Calculated properties

K2SrHfTe4 (P2/m) | r²SCAN + SOC | r2SCAN band gap with spin-orbit coupling: 0.49 eV
C14H8N2O2 (P21/c) | r²SCAN + SOC | r2SCAN band gap with spin-orbit coupling: 2.65 eV
Ge₂O₇Tl₆ (#147) | r²SCAN + SOC | r2SCAN band gap with spin-orbit coupling: 1.74 eV
cesium rubidium thallium bromide Cs₂Rb₃TlBr₆ (#12) | r²SCAN + SOC | r2SCAN band gap with spin-orbit coupling: 3.98 eV
N₄O₃Si₃Y₂ melilite | r²SCAN + SOC | r2SCAN band gap with spin-orbit coupling: 3.28 eV
SiP4H8 (P21/c) | r²SCAN + SOC | r2SCAN band gap with spin-orbit coupling: 3.63 eV
Li₂Se₄SiSr (#121) | r²SCAN + SOC | r2SCAN band gap with spin-orbit coupling: 2.37 eV
strontium calcium titanium oxide Sr₂CaTi₃O₉ (#6) | r²SCAN + SOC | r2SCAN band gap with spin-orbit coupling: 2.60 eV
cesium sodium calcium chloride Cs₂NaCaCl₅ (#36) | r²SCAN + SOC | r2SCAN band gap with spin-orbit coupling: 5.51 eV
MgN₅O₂P₃Sr (#14) | r²SCAN + SOC | r2SCAN band gap with spin-orbit coupling: 4.77 eV
CsGeSb (P3m1) | r²SCAN + SOC | r2SCAN band gap with spin-orbit coupling: 0.11 eV
C₁₅H₁₈ClNO₄S (#4) | r²SCAN + SOC | r2SCAN band gap with spin-orbit coupling: 4.04 eV
B₂Cu₂SSe₃ (#5) | r²SCAN + SOC | r2SCAN band gap with spin-orbit coupling: 1.65 eV
Br₂La₂OS (#26) | r²SCAN + SOC | r2SCAN band gap with spin-orbit coupling: 2.84 eV
AtBr₃K₄ (#65) | r²SCAN + SOC | r2SCAN band gap with spin-orbit coupling: 3.42 eV
ordered Cd₀.₇₅Zn₀.₂₅O (#65) | r²SCAN + SOC | r2SCAN band gap with spin-orbit coupling: 0.10 eV [expt.: Cd0.75Zn0.25O (alloy, Fm-3m): optical gap = 2.8 eV]
At₂Sr₂Te (#164) | r²SCAN + SOC | r2SCAN band gap with spin-orbit coupling: 2.26 eV
sodium copper zinc chloride NaCuZn₂Cl₆ (#15) | r²SCAN + SOC | r2SCAN band gap with spin-orbit coupling: 2.24 eV
Be4(P2S6)3 (C2/m) | r²SCAN + SOC | r2SCAN band gap with spin-orbit coupling: 2.02 eV
bismuth copper telluride BiCuTe₂ (#62) | r²SCAN + SOC | r2SCAN band gap with spin-orbit coupling: 0.15 eV
C₁₄H₁₂N₂O₅S (#4) | r²SCAN + SOC | r2SCAN band gap with spin-orbit coupling: 2.55 eV
ORb₄Te (#63) | r²SCAN + SOC | r2SCAN band gap with spin-orbit coupling: 1.49 eV
CaIn6Te10 (C2) | r²SCAN + SOC | r2SCAN band gap with spin-orbit coupling: 1.19 eV
calcium gallium arsenide Ca₃GaAs₃ (#176) | r²SCAN + SOC | r2SCAN band gap with spin-orbit coupling: 1.41 eV